a learned potential, harmonic, on a structure that the potential relaxed and DFT didn't predicts that monoclinic WCsO4H (P2_1/c) has an upper-to-lower edge frequency ratio of the lowest phonon band gap (machine-learning potential, 1 if no gap) of 1.06, a zero-point energy from a machine-learned potential of 99.5 meV/atom and a MLIP vibrational entropy S_vib at 298 K of 158.9 J/(mol K).

PBEsol predicts that cubic dirubidium selenide (Rb2Se) has a lowest zone-centre optic mode frequency (negative when imaginary) of 77.87 1/cm, a linear CTE α_avg (300 K) of 28.29 ppm/°C, a Grüneisen parameter at 300 K of 1.348, a heat capacity Cp at 300 K of 76.47 J/(mol K) and an entropy at 298.15 K of 155.91 J/(mol K). Measurements on Rb2Se (Fm-3m) find a heat capacity of 74.7 J/(mol K) (298.15 K).

PBEsol, harmonic gives hexagonal GaTiPt2 (P6_3/mmc) (element: Ga) a PBEsol first phonon gap edge ratio (upper/lower, 1 if gapless) of 1.04, a ZPE (PBEsol) of 28.5 meV/atom, a harmonic lattice entropy at 298 K from PBEsol phonons of 142.8 J/(mol K), a harmonic lattice specific heat at 298 K computed with the PBEsol functional of 94.8 J/(mol K), a normalized first moment of the Ga partial phonon DOS (PBEsol) of 179 1/cm and a one-dimensional root mean square displacement of gallium atoms at 298 K (PBEsol) of 0.092 Å.

PBEsol predicts that rutile magnesium difluoride (MgF2) (P4_2/mnm) (at 6 GPa) has an entropy at 298.15 K of 54.96 J/(mol K). Experiment gives MgF2 (P42/mnm) at ambient pressure a standard entropy of 13.68 cal/(mol K) (single crystal, 298.15 K, adiabatic calorimetry).

self-consistent phonons (a learned potential corrected by r2SCAN, on DFT's structure as the potential relaxed it when warm) predicts that tetragonal CuNaTe (P4/nmm) (temperature: 300) has a vibrational entropy at 300 K from SCPH with an r2SCAN-corrected machine-learning potential of 129.6 J/(mol K), a SCPH stabilisation temperature with a machine-learned force field corrected to the r2SCAN level of 110 K and an anharmonicity measure σ^A at 300 K without zero-point motion (SCPH, r2SCAN-corrected potential) of 0.47.

PBEsol gives ReSTe (F-43m) a lowest zone-centre optic mode frequency (negative when imaginary) of 85.25 1/cm, a linear CTE α_avg (300 K) of 6.269 ppm/°C, a Grüneisen parameter at 300 K of 0.866, a heat capacity Cp at 300 K of 67.77 J/(mol K) and an entropy at 298.15 K of 88.44 J/(mol K).

PBEsol gives chalcopyrite lithium gallium diselenide (LiGaSe2) a lowest zone-centre optic mode frequency (negative when imaginary) of 66.58 1/cm, a mean clamped-ion dielectric constant of 5.986, a linear CTE α_avg (300 K) of 9.829 ppm/°C, a Grüneisen parameter at 300 K of 0.692, a heat capacity Cp at 300 K of 91.68 J/(mol K) and an entropy at 298.15 K of 132.00 J/(mol K). Measurements on LiGaSe2 (Pna21) find a heat capacity of 96.2 J/(mol K) (295 K, calorimetry).

PET-OMAD-S (machine-learned potential) gives xenotime-type lutetium orthoarsenate (LuAsO4) a linear CTE α_avg (300 K) of -1.260 ppm/°C, a Grüneisen parameter at 300 K of -0.178, a heat capacity Cp at 300 K of 114.90 J/(mol K) and an entropy at 298.15 K of 133.32 J/(mol K).

PBEsol predicts that rhombohedral MgY (R-3m) has a linear CTE α_avg (300 K) of 14.27 ppm/°C, a Grüneisen parameter at 300 K of 1.206, a heat capacity Cp at 300 K of 49.80 J/(mol K) and an entropy at 298.15 K of 73.96 J/(mol K).

PBEsol predicts that tetragonal LiAg (I4_1/amd) has a lowest zone-centre optic mode frequency (negative when imaginary) of 112.8 1/cm, a linear CTE α_avg (300 K) of 22.57 ppm/°C, a Grüneisen parameter at 300 K of 1.432, a heat capacity Cp at 300 K of 46.96 J/(mol K) and an entropy at 298.15 K of 64.78 J/(mol K).

PBE gives body-centered cubic columbium (Nb) a linear CTE α_avg (300 K) of 7.495 ppm/°C, a Grüneisen parameter at 300 K of 1.685, a heat capacity Cp at 300 K of 25.20 J/(mol K) and an entropy at 298.15 K of 36.30 J/(mol K). When it is measured, the linear thermal expansion coefficient is 7.31 10⁻⁶/K (A2 (bcc), 273 to 373 K), the Grüneisen parameter is 1.68 (at normal volume (V/V0 = 1)), the heat capacity is 25.3 J/(mol K) (293 K) and the standard entropy is 36.4 J/(mol K) (bcc, 298.15 K).

PBEsol predicts that B2 cobalt monoaluminide (CoAl) (Pm-3m) (at 3 GPa) has a linear CTE α_avg (300 K) of 8.433 ppm/°C, a Grüneisen parameter at 300 K of 1.629, a heat capacity Cp at 300 K of 43.48 J/(mol K) and an entropy at 298.15 K of 41.06 J/(mol K). In the lab, CoAl (cubic, Pm-3m) at ambient pressure shows a standard entropy of 54.4 J/(mol K) (298 K).

PBEsol predicts that cubic Ta3Sb (Pm-3n) has a linear CTE α_avg (300 K) of 6.964 ppm/°C, a Grüneisen parameter at 300 K of 1.906, a heat capacity Cp at 300 K of 98.04 J/(mol K) and an entropy at 298.15 K of 146.12 J/(mol K).

PBEsol, harmonic, at constant volume predicts that LiPd2Sb (Fm-3m) (element: Sb) has a harmonic lattice specific heat at 298 K computed with the PBEsol functional of 92.8 J/(mol K).

PBEsol predicts that tetragonal CuGeP2 (I-42d) has a lowest zone-centre optic mode frequency (negative when imaginary) of 98.17 1/cm, a linear CTE α_avg (300 K) of 4.593 ppm/°C, a Grüneisen parameter at 300 K of 0.634, a heat capacity Cp at 300 K of 90.12 J/(mol K) and an entropy at 298.15 K of 112.68 J/(mol K).

a learned potential, harmonic, on a structure that the potential relaxed and DFT didn't gives hexagonal Cu5Y6Ca3Si5 (P-6m2) (element: Ca) an upper-to-lower edge frequency ratio of the lowest phonon band gap (machine-learning potential, 1 if no gap) of 1.37, a zero-point energy from a machine-learned potential of 32.2 meV/atom, a MLIP vibrational entropy S_vib at 298 K of 636 J/(mol K) and an average vibrational frequency of Ca from a machine-learning potential of 107 1/cm.

PBEsol, harmonic predicts that θ-tantalum(III) nitride (TaN) (P-6m2) has a PBEsol first phonon gap edge ratio (upper/lower, 1 if gapless) of 1.69, a ZPE (PBEsol) of 70.9 meV/atom and a harmonic lattice entropy at 298 K from PBEsol phonons of 34.2 J/(mol K). Experiment gives TaN (phase not stated) a standard entropy of 42.677 J/(mol K) (298 K).

PET-OMAD-S (machine-learned potential) predicts that NaCl-type sodium iodide (NaI) has a linear CTE α_avg (300 K) of 44.03 ppm/°C, a Grüneisen parameter at 300 K of 1.677, a heat capacity Cp at 300 K of 52.26 J/(mol K) and an entropy at 298.15 K of 99.12 J/(mol K). Experiment gives it a linear thermal expansion coefficient of 45.1 10⁻⁶/K (283 K), a Grüneisen parameter of 1.74, a heat capacity of 52.26 J/(mol K) (300 K) and a standard entropy of 98.5 J/(mol K) (298 K).

PBEsol predicts that B1 common salt (NaCl) has a linear CTE α_avg (300 K) of 38.16 ppm/°C, a Grüneisen parameter at 300 K of 1.653, a heat capacity Cp at 300 K of 50.54 J/(mol K) and an entropy at 298.15 K of 71.92 J/(mol K). Measurements on it find a linear thermal expansion coefficient of 40 10⁻⁶/K (halite, 273 to 373 K), a Grüneisen parameter of 1.64 (rock-salt, thermodynamic, from thermal expansion, compressibility and specific heat), a heat capacity of 50.5 J/(mol K) (298 K) and a standard entropy of 72.5 J/(mol K) (halite, 298 K).

PET-OMAD-S (machine-learned potential) gives tetragonal Os2LaSi2 (I4/mmm) a lowest zone-centre optic mode frequency (negative when imaginary) of 102.5 1/cm, a linear CTE α_avg (300 K) of 7.145 ppm/°C, a Grüneisen parameter at 300 K of 1.376, a heat capacity Cp at 300 K of 113.20 J/(mol K) and an entropy at 298.15 K of 154.45 J/(mol K).

r2SCAN, harmonic predicts that cubic molybdenum dihydride (MoH2) (Fm-3m) has a ratio of the frequencies just above and just below the lowest phonon gap in r2SCAN (1 for a gapless spectrum) of 5.22, a zero-point energy (r2SCAN) of 161.3 meV/atom and a r2SCAN vibrational entropy at 298 K of 37.2 J/(mol K).

a learned potential, harmonic, on a structure that the potential relaxed and DFT didn't predicts that orthorhombic La2SrON2 (Immm) has an upper-to-lower edge frequency ratio of the lowest phonon band gap (machine-learning potential, 1 if no gap) of 1, a zero-point energy from a machine-learned potential of 41.6 meV/atom and a MLIP vibrational entropy S_vib at 298 K of 168.6 J/(mol K).

PBEsol gives Pb (Fm-3m) a linear CTE α_avg (300 K) of 22.86 ppm/°C, a heat capacity Cp at 300 K of 26.38 J/(mol K) and an entropy at 298.15 K of 62.38 J/(mol K). When it is measured, the linear thermal expansion coefficient is 29.1 10⁻⁶/K (fcc, 293 to 373 K), the heat capacity is 26.7 J/(mol K) (fcc, 293 K) and the standard entropy is 64.8 J/(mol K) (298.15 K, evaluated compilation).

PBEsol gives WGe2Ru (Fm-3m) a lowest zone-centre optic mode frequency (negative when imaginary) of 77.59 1/cm, a linear CTE α_avg (300 K) of 13.65 ppm/°C, a Grüneisen parameter at 300 K of 3.221, a heat capacity Cp at 300 K of 102.72 J/(mol K) and an entropy at 298.15 K of 157.00 J/(mol K).